First-principles data

formula; space group; system; theory; remark; energy of formation [eV per atom]; measured
orthorhombic CaO4SnSr; Pmc21, no. 26; -; PBEsol+D3; -; -2.68; -
rhombohedral gallium; R-3m, no. 166; nonmagnetic calculation; r2SCAN; -; 0.08; -
hexagonal Au3CaPd2; P6/mmm, no. 191; -; r2SCAN; -; -0.50; -
monoclinic GeS2SeSn2; Cm, no. 8; -; LDA; doubtful: it includes the strain energy of another functional's geometry; -0.42; -
Y2Pt4P3; I-4m2; -; r2SCAN; -; -1.19; -
Tl3Ho2PuS6; C2/m; -; r2SCAN+rVV10; -; -1.67; -
triclinic Cu2FeO6Sb; P1, no. 1; -; r2SCAN+U; -; -1.27; -
rhombohedral HfNbZn8Zr2; R3m, no. 160; -; r2SCAN; -; -0.30; -
Be4PoTe3; I-42m; -; HSE06+D3; -; -0.36; -
monoclinic BiO4Rb2Sb; C2, no. 5; -; SevenNet-0 (machine-learned potential); -; -1.47; -
alpha2-trititanium aluminide; -; -; r2SCAN; -; -0.30; formation enthalpy = -100.4 kJ/mol (300 K)
monoclinic Ac2InK3S6; C2/m, no. 12; -; r2SCAN+rVV10; -; -1.79; -
monoclinic Ag2I4MoO14; C2/c, no. 15; -; rVV10; -; -0.72; -
tetragonal gallium antimonide; P42/mnm, no. 136; -; r2SCAN; -; -0.15; GaSb (F-43m): formation enthalpy = -41.9 kJ/mol
B2 AuGd; -; -; r2SCAN; -; -0.84; -
trigonal Br2Mg3Te2; P-3m1, no. 164; -; r2SCAN+rVV10; -; -1.04; -
rhombohedral S3Sc4; R-3m, no. 166; -; r2SCAN+rVV10; -; -1.89; -
tetragonal Mn3O4Sr; I-42m, no. 121; -; r2SCAN+U; -; -2.17; -
cubic Ca3PbSe4; Pm-3m, no. 221; -; r2SCAN+rVV10; -; -1.91; -
triclinic BaCrMoTe4; P1, no. 1; -; r2SCAN; -; -0.80; -
cubic LiMg6Y; P-43m, no. 215; -; r2SCAN; -; 0.00; -
tetragonal Al2GeMgN4; I-42m, no. 121; -; r2SCAN; -; -1.15; -
trigonal lithium hexafluorozirconate; -; -; r2SCAN+D3(BJ)-ATM; -; -3.71; -
monoclinic Br4Cl2OsTl2; C2/m, no. 12; -; r2SCAN+rVV10; -; -0.74; -